First-principles data

| formula | symmetry | system | theory | remark | formation energy [eV/atom] | measured |
|---|---|---|---|---|---|---|
| SnB₂Se₄ | I422 | - | r2SCAN meta-GGA | - | -0.21 | - |
| Y₂RuAuC | P4/mmm | - | r2SCAN meta-GGA | - | -0.64 | - |
| AgAu₉In₂ | P4/mmm | - | r2SCAN meta-GGA | - | -0.10 | - |
| NaZnSH | R-3m | - | DFT (PBEsol) | - | -0.64 | - |
| WNbSi₂ | P4mm | - | AM05 | - | -0.43 | - |
| TmNiP | P63/mmc | - | r2SCAN meta-GGA | - | -1.35 | - |
| MnAsTe2 | R-3m | 4 + 4 superlattice | r2SCAN meta-GGA | doubtful: it includes the strain energy of another functional's geometry | -0.13 | - |
| Rb2LiTlF6 | Fm-3m | - | r2SCAN meta-GGA | - | -2.69 | - |
| Y₆AgIn₅ | Cmmm | - | MACE-MPA-0 (machine-learned potential) | - | -0.49 | - |
| V₂WMn₂ | R-3m | - | HSE06 hybrid DFT | - | 0.68 | - |
| GdTeAt | Pmmn | - | r2SCAN+rVV10 | - | -1.50 | - |
| In4Te3 | Pnnm | - | r2SCAN meta-GGA | - | -0.40 | formation enthalpy = -235.5 kJ/mol (powder, 298.15 K, bomb calorimetry of the reaction with Te to InTe) |
| YCu₂ScS₄ | Pm | - | r2SCAN meta-GGA | - | -1.54 | - |
| MnMoF₆ | P-1 | - | r2SCAN+U | - | -2.83 | - |
| NiCoMoS₄ | P-42m | - | r2SCAN+rVV10 | - | -0.40 | - |
| CuMgCoO3 | P3m1 | - | r2SCAN+U | - | -1.58 | - |
| PbSc₂Te₄ | C2/m | - | r2SCAN+rVV10 | - | -1.14 | - |
| CuSe (cupric selenide) | P4/nmm | - | r2SCAN meta-GGA | - | -0.13 | CuSe (P63/mmc): formation enthalpy = -39.6 kJ/mol (at 298 K, by calorimetry) |
| Zr₂Ag₂GaAl | P-6m2 | - | SG4 | - | -0.34 | - |
| La₂ScNiPt₂C₄ | Cmcm | - | r2SCAN meta-GGA | - | -0.42 | - |
| Pt10GaPb | Pmmm | - | PET-MAD-S 1.6 (machine-learned potential) | - | -0.18 | - |
| ScNi3Ge2 | P6/mmm | - | r2SCAN meta-GGA | - | -0.48 | - |
| Sr₅Mo₂N₇ | P-1 | - | r2SCAN meta-GGA | - | -1.11 | - |
| Y₀.₅Gd₁.₅Ti₂O₇ | Fd-3m | random substitutional alloy | r2SCAN meta-GGA | - | -3.60 | - |
| GaAl₅P₄As₂ | P3m1 | - | DFT-LDA | doubtful: it includes the strain energy of another functional's geometry | -0.52 | - |
| Y₂AgCuO₄ | C2/m | - | r2SCAN meta-GGA | - | -2.54 | - |
| Ca₂LaIr₂ | Immm | - | r2SCAN meta-GGA | - | -0.48 | - |
| NaAuP₂ | C2/c | - | r2SCAN meta-GGA | - | -0.40 | - |
| BaTaO₃ | Pm-3m | - | DFT (PBEsol) | - | -2.99 | - |
| L12 ScPt₃ | - | - | AM05 | - | -1.05 | formation enthalpy = -380 kJ/mol |
| ordered ZnSe₀.₈S₀.₂ | I-4 | - | r2SCAN meta-GGA | - | -0.87 | - |
| Ag₄Si₂TeSe₅ | Cm | - | HSE06 hybrid DFT | - | -0.31 | - |